## LiCrGe2O6 (space group P21/c)
MS2 results
m_spin(Cr): 2.34 μB
experimental value: ordered moment = 2.33 μB (monoclinic pyroxene, low-temperature, powder, for Cr, neutron diffraction)

## pseudo-hollandite TlCr5Se8
optB86b-vdW results
m_spin(Cr): 2.69 μB